First-principles data

Compound & Space group & System & Theory & Remark & Result & expt. \\
\hline
MoPd3Cu2 & P4/mmm, no. 123 & - & DFT-r2SCAN & - & mean ε2 over 800–2500 nm (interband only, no Drude term) 48 & - \\
CaV2O6 & C2/m, no. 12 & 300 K & DFT-r2SCAN & - & phonon thermal conductivity 4.1 W/mK; kL (no isotope scattering) 4.1 W/mK; lattice thermal conductivity at a grain size of 100 nm 3.4 W/mK; lattice contribution to the thermal diffusivity 1.9 mm²/s; constant-volume heat capacity 2.13 MJ/(m³ K); anharmonic phonon line width in % of frequency (heat-capacity-weighted average) 3.7 & - \\
ordered Ba0.5Ca0.5O & Pnma, no. 62 & - & DFT-r2SCAN & - & average Bader charge of Ba 1.48 e; average Bader charge of Ca 1.50 e; average Bader charge of O -1.49 e & - \\
LaCrTeO6 & P-31c & - & DFT-r2SCAN & - & net spin moment 0.00 μ_B/atom & - \\
ScCu4ZnAl2 & R-3m, no. 166 & - & DFT-r2SCAN & - & first-neighbor distance r(Cu–Zn) 2.42 angstrom; first-neighbor distance r(Cu–Al) 2.49 angstrom; first-neighbor distance r(Sc–Cu) 2.73 angstrom & - \\
MgFeGe2 & Cmcm & - & DFT-r2SCAN & - & net spin moment 0.00 μ_B/atom & - \\
Ti2Fe2RhPtAl2 & P-4m2 & - & DFT-r2SCAN & - & Rh local moment -0.06 Bohr magnetons; Pt local moment 0.05 Bohr magnetons & - \\
D019 WCo3 & - & - & PBEsol+DMFT & - & largest paramagnetic-state d-shell local moment at long times 0.232 Bohr magnetons; highest instantaneous on-site magnetic moment of the d electrons 1.463 Bohr magnetons & - \\
BaNb7O9 & P4/mmm, no. 123 & - & DFT-r2SCAN & - & elastic tensor component C11 493 GPa; elastic tensor component C12 96.6 GPa; elastic tensor component C13 105 GPa; elastic tensor component C33 363 GPa; elastic tensor component C44 104 GPa; elastic tensor component C66 120 GPa & - \\
Rb2Pb2USe6 & C2/m & - & r²SCAN+rVV10 & - & zz component of the Rb electric-field-gradient tensor in its principal axis system -3.44 ×10²¹ V/m²; asymmetry parameter of the electric field gradient at Rb 0.59; absolute value of the nuclear quadrupole coupling constant of rubidium 11.1 MHz; max. NQR freq. (Rb) 5.87 MHz; zz component of the Pb electric-field-gradient tensor in its principal axis system -4.51 ×10²¹ V/m²; asymmetry parameter of the electric field gradient at Pb 0.83 & - \\
Zr2MnPd9 & P4/mmm, no. 123 & - & DFT-r2SCAN & - & density of states at the Fermi energy 0.27 per eV per atom & - \\
RbIn2PuBr6 & P1, no. 1 & - & r²SCAN+rVV10 & - & first-neighbor distance r(Pu–Br) 2.86 angstrom; first-neighbor distance r(In–Br) 3.13 angstrom; first-neighbor distance r(Rb–Br) 3.29 angstrom & - \\
Mn2Ga5 & P4/mbm, no. 127 & 600 K & DFT-r2SCAN & - & median speed of the phonons responsible for heat conduction along the easiest heat-flow direction 1.6 km s⁻¹; median lifetime of heat-carrying phonons along the direction of highest thermal conductivity 1.7 ps & - \\
InGaCrF6 & C2, no. 5 & 300 K & r²SCAN+U & - & median mean free path of heat-carrying phonons 2.0 nm; thermal-conductivity-weighted median phonon group velocity 1.5 km s⁻¹; median heat-carrier lifetime 1.7 ps & - \\
KAg2PS4 & I-42m, no. 121 & - & DFT-PBEsol & - & a-axis lattice constant 6.499 angstrom; c-axis length 8.299 angstrom & a = 6.647, c = 8.169 Å (diffraction) \\
Nb6Cr & C2/m, no. 12 & under uniaxial strain of -1% in the [100] direction & DFT-PBEsol & - & N(E) within ~0.2 eV of EF 1.246 states/eV per atom; E_strained − E_unstrained 0.286 meV/atom; uniaxial stress σ (positive in tension) -0.968 GPa & - \\
amorphous Se76Ge24 & - & - & r²SCAN+rVV10 & a learned potential made the glass; this method failed its lab check; its conductivities tend to be low & Allen-Feldman thermal conductivity at 100 K 0.122 W/mK; Allen-Feldman thermal conductivity at 150 K 0.131 W/mK; Allen-Feldman thermal conductivity at 200 K 0.134 W/mK; Allen-Feldman thermal conductivity at 250 K 0.136 W/mK; Allen-Feldman thermal conductivity at 400 K 0.139 W/mK; Allen-Feldman thermal conductivity at 500 K 0.140 W/mK & - \\
Ce4O4S3 & Pbam & at 300 K & DFT-r2SCAN & - & median mean free path of heat-carrying phonons 19 nm; thermal-conductivity-weighted median phonon group velocity 2.3 km s⁻¹; median heat-carrier lifetime 7.8 ps & - \\
MgAs4 & P41212 & Se on As's site, site 8b at 0.02 0.9 0.13 & r²SCAN with HSE06 band edges & - & emission FWHM at 300 K for hole capture in charge state 0 0.35 eV & - \\
Cs2PbCl6 & Fm-3m & - & r²SCAN+rVV10 and r²SCAN & - & frequency of the strongest IR mode 263 1/cm; IR intensity of the most intense mode 419 km/mol; total infrared intensity 788 km/mol; highest polar longitudinal optical phonon frequency 280 1/cm & - \\
stannite Cu2ZnSiSe4 & - & free carriers (electrons) & r²SCAN + SOC & The undoped crystal's own electrons and holes change the coefficient by 10 μV/K or more up to 10¹⁸ per cm³ at 900 K, and the second set's often at heavier doping and lower temperature too. Those values hang on the gap, and on giving electrons and holes the same relaxation time. r2SCAN usually makes a gap too narrow. HSE06 gives these bands a gap of 1.50 eV & highest power factor normalised by the relaxation time at 300 K with a Seebeck coefficient of magnitude no less than 100 microvolts per K 1.4 ×10¹⁰ W/(m K² s); highest power factor normalised by the relaxation time at 600 K with a Seebeck coefficient of magnitude no less than 100 microvolts per K 4.7 ×10¹⁰ W/(m K² s) & - \\
NaCeMoO4 & Imma, no. 74 & - & r²SCAN+U & - & first-neighbor distance r(Mo–O) 2.14 angstrom; first-neighbor distance r(Ce–O) 2.24 angstrom; first-neighbor distance r(Na–O) 2.25 angstrom & - \\
BiSn4Te7 & P-3m1 & - & r²SCAN+rVV10 & - & reflectivity at 450 nm 59 %; reflectivity at 550 nm 55 %; reflectivity at 633 nm 57 %; reflectivity at 650 nm 57 % & - \\
SrCaMg & P4/nmm, no. 129 & - & DFT-r2SCAN & - & imaginary dielectric function ε2 (interband only) at 3 eV 1.4; imaginary dielectric function ε2 (interband only) at 5 eV 2.6 & - \\
SnF4 & I4/mmm, no. 139 & neutral vacant Sn site, Sn-rich & r²SCAN+rVV10 & - & ΔM_net 0.0 Bohr magnetons & - \\
Mg3WN4 & Pmn21 & Li on Mg's site, site 2a at 0 0.16 0, in the growth that favours it most & r²SCAN with HSE06 band edges & further charges may be stable & formation energy (charge 0, Fermi level at VBM) 2.49 eV; formation energy (charge -1, Fermi level at VBM) 3.39 eV & - \\
amorphous Be0.7Y0.3O1.15 on GaN & - & - & r²SCAN with hybrid band edges & a learned potential made the glass; this method failed a lab check: barrier for electrons & electron barrier height 2.228 eV & - \\
Mn3Ir5 & Cmmm, no. 65 & - & DFT-r2SCAN & - & unsigned on-site spin magnetic moment (Ir, w/ SOC) 0.17 Bohr magnetons; total ms (with SOC) 2.16 μB per formula unit & - \\
ordered Hf0.5Zr1.5O3 & Cmm2, no. 35 & - & DFT-r2SCAN & - & mean atomic volume 11.2 Å^3/atom & - \\
rhombohedral Ti2O3 (01-12)/cubic GaP (110) & - & - & r²SCAN+rVV10 & this method failed a lab check: work of separation & interface separation energy 0.81 J/m^2 & - \\
Ca(BF4)3 & P63/m & - & DFT-r2SCAN & - & absolute value of the nuclear quadrupole coupling constant of boron 0.296 MHz; max. NQR freq. (B) 0.156 MHz & - \\
ZrNi2Au & I-4m2, no. 119 & - & DFT-r2SCAN & - & zz component of the Zr electric-field-gradient tensor in its principal axis system -2.04 ×10²¹ V/m²; asymmetry parameter of the electric field gradient at Zr 0.00; absolute value of the nuclear quadrupole coupling constant of zirconium 8.69 MHz; max. NQR freq. (Zr) 2.61 MHz & - \\